TaRuSb (tantalum ruthenium antimonide) in F$\bar{4}$3m
functional: TPSS
calculated E$_g$^dir: 1.863 eV

rock-salt strontium monoselenide
functional: DFT-PBEsol
average volume per atom: 29.9 Å³/atom
expt.: volume = 30.23 Å³/atom (diffraction)

K$_2$LiP (potassium lithium phosphide) in P6$_3$/mmc
functional: r2SCAN+rVV10
enthalpy of formation: -0.46 eV/atom

zinc monoxide, +2.25% biaxial strain parallel to (0001), zero out-of-plane strain
functional: DFT-PBEsol
electron effective mass m*: 0.13 mₑ
expt.: unstrained ZnO (P63mc): electron mass = 0.286 m_e (cyclotron mass at 117 meV photon energy, cyclotron resonance)

L10 NiFe in P4/mmm, uniaxially strained by -1.6% along [001]
functional: EAM (force field)
lowest zone-center optical phonon frequency (negative if imaginary): 207.9 cm^-1

K$_2$AuAs (potassium gold arsenide) in Cmcm
functional: DFT-HSE06
calculated direct band gap: 1.58 eV

Cl1 Mn1 Na2 Sb1 in P4/nmm
functional: r2SCAN+rVV10
closest approach in energy of the next band to the lowest conduction band in the vicinity of the CBM: 0.00 eV
minimum splitting between the top two valence bands near the VBM: 0.00 eV
magnitude of the exchange splitting of the conduction band edge: 0.00 eV
energy separation between the VBM and the opposite-spin valence band edge: 0.00 eV

Li-Ba-Pt compound LiBaPt in P$\bar{6}$m2
functional: DFT-r2SCAN
density: 7.32 g/cm³
formation energy ΔE$_{cp}$ relative to the most competing phases: 74 meV/atom
cohesive energy E$_c$: 3.66 eV/atom
total DOS at the Fermi energy: 0.76 per eV per atom